First-principles data

Task: estimate the r2SCAN result for AgSn3 (space group P-3m1) (on the lattice of AgIn3).
Answer: N(E) within ~0.2 eV of E_F 0.498 states/eV per atom

Q: What does r2SCAN give for Ti2RuAl (space group P4/mmm)?
A: The frequency of the lowest Γ-point optical mode (negative values denote imaginary frequencies) is 172.1 cm^-1.

Task: estimate the PBEsol result for AgSn2 (space group Fm-3m) (remark: doubtful).
Answer: N(E) within ~0.2 eV of E_F 0.534 states/eV per atom and mean carrier speed at the Fermi energy 10.21 10⁵ m/s

Q: What does PBEsol give for Si: silicon with 1 C, 1 O and 2 Si added, structure af7629?
A: The ΔE vs. initial structure is -0.72 eV.

Task: estimate the r2SCAN result for CaAuBi (space group R3m).
Answer: density ρ 9.24 g/cm3, signed distance to the hull of all other phases (positive above) 39 meV atom⁻¹, cohesion energy 3.37 eV per atom and DOS at E_F 0.06 per eV per atom

Experiment gives NaSbTe2 (alloy, Fm-3m) a band gap of 0.47 eV.
Q: What does HSE06 give for NaSbTe2 (space group R-3m)?
A: The theoretical direct band gap is 1.44 eV.

Q: What does r2SCAN give for KBiI4O12 (space group P21212)?
A: The electronic part of the relative permittivity (ε_el) is 4.42.

In experiments on unstrained Ti2CS (211 MAX phase, P63/mmc), the resistivity is 52 μΩ cm (300 K).
Task: estimate the PBEsol result for Ti2CS MAX phase (+1% (0001) biaxial strain).
Answer: room-temperature resistivity 16.0 μΩ·cm

Task: estimate the PBEsol result for CrB-type CaSi (space group Cmcm) (at 4 GPa).
Answer: theoretical VBM–CBM gap 0.00 eV

Q: What does PET-OMAD-S+D3(BJ) (machine-learned potential) give for ordered Cd0.5Hg0.5BrI (space group Pmm2) (remark: without LO-TO splitting)?
A: The top zone-centre optical mode is 177 cm^-1.

Q: What does r²SCAN+rVV10 give for TcKCl6 (space group I-4)?
A: The ΔH_f is -1.26 eV per atom.

Task: estimate the HSE06 result for Au3I2Cl (space group Cmme).
Answer: theoretical direct band gap 2.27 eV

In experiments on Fe2CoGa (L2_1, Fm-3m), the saturation moment per atom is 1.27 μB.
Q: What does r2SCAN give for Fe2CoGa (space group P4/mmm)?
A: The max. atomic moment is 2.78 μB, the μ_0M_s is 1.67 T, the absolute spin polarisation at the Fermi level is 14 % and the ferromagnetic stabilization energy relative to the lowest competing magnetic order is 146.8 meV per magnetic atom.

Q: What does PBE give for W substituting for Zr in ZrTaB4 (space group P6/mmm) (1 in 4) (remark: doubtful: it includes the strain energy of another functional's geometry)?
A: The substitution energy E_sub is 2.95 eV.

Q: What does r2SCAN give for RbKWO4 (space group P3m1)?
A: The electronic part of the relative permittivity (ε_el) is 2.52, the min ω_opt(Γ) is -82 cm^-1 and the highest phonon frequency at Γ with the non-analytical term correction is 957 cm^-1.

Q: What does PBE give for TaAlRu2 (space group P4/mmm)?
A: The theoretical VBM–CBM gap is 0.00 eV.

Q: What does HSE06 give for ordered Sn0.5Si0.5O2 (space group Cmcm)?
A: The magnetic moment is 0.00 Bohr magnetons per atom.

Task: estimate the EAM (force field) result for AlTaWTi (space group F-43m).
Answer: V/N 17.6 A^3/atom

Task: estimate the PBEsol result for Be2BaSiP (space group I4mm) (wavelength: 800, thickness: 10).
Answer: minimum plasma energy over polarizations 0.99 eV, median-to-maximum ratio of the plasma frequencies along the three principal axes 1, reflectivity at 800 nm 43 %, −Re(ε)/Im(ε) at a wavelength of 800 nm 0.00, L* 64 and a* 0.00

Q: What does r²SCAN+rVV10 give for Cs2HgBr4 (space group P21/c)?
A: The ΔH_f is -1.44 eV per atom.

Task: estimate the isotropic Eliashberg theory in PBEsol result for Rh3Ca2Sb (space group R-3m).
Answer: T_c (isotropic Migdal–Eliashberg) 0.2 K

Task: estimate the PBEsol, Reuss's bound at 300 K result for Al5Ni3Mo4B4 (space group Pmmm).
Answer: Reuss-averaged bulk modulus at 300 K (PBEsol) 201.7 GPa

Q: What does r2SCAN give for Hf2CrInSe6 (space group R-3)?
A: The electron effective mass for density of states calculations is 1.06 m_0, the lightest principal electron mass is 0.46 m_0, the m*_e along the heaviest axis is 1.28 m_0, the CB to CB+1 separation ΔE at the CBM k-point is 1.05 eV, the hole DOS mass is 0.98 m_0 and the lowest hole effective mass in any crystal direction is 0.45 m_0.

Task: estimate the PBEsol result for the Zn2CuNi (110) surface (space group Pmmm) (4.2 Å thick film).
Answer: average nearest-neighbour interatomic distance 2.471 Å, separation of the film's two opposite outermost atomic planes 2.376 Å and separation of the closest pair of atoms 2.413 Å

Task: estimate the PBEsol result for Ir4Na3Sb4 (space group I-43m).
Answer: line resistivity at 8 nm linewidth and 300 K (square cross-section) 83.3 μΩ·cm

When InSb (sphalerite, F-43m) at ambient pressure is measured, the band gap is 0.18 eV (at Γ).
Task: estimate the PBEsol result for zinc-blende InSb (at a pressure of 8 GPa).
Answer: theoretical lowest direct bandgap 0.420 eV

Task: estimate the rev-vdW-DF2 result for CaYAsS (space group P4/mmm).
Answer: C33 158.5 GPa and C44 40.00 GPa

Task: estimate the r²SCAN+rVV10 result for neutral V_Se in NaSbSe2 (space group C2/c).
Answer: change in total cell magnetization due to one vacancy 0.00 μB

Q: What does r2SCAN give for CaCdSi (space group P63/mmc)?
A: The density ρ is 4.27 g/cm3, the cohesion energy is 3.02 eV per atom and the DOS at E_F is 0.055 per eV per atom.

Task: estimate the r²SCAN+rVV10 result for GaSrNaH6 (space group P-31c).
Answer: theoretical VBM–CBM gap 2.02 eV

Q: What does linear response in PBEsol give for Y4GeS3 (space group R-3m)?
A: The λ is 0.33.

Q: What does PBE give for Pd3CdO4 (space group Pm-3n)?
A: The density ρ is 8.36 g/cm3, the signed distance to the hull of all other phases (positive above) is 8 meV atom⁻¹, the cohesion energy is 3.63 eV per atom and the DOS at E_F is 0.17 per eV per atom.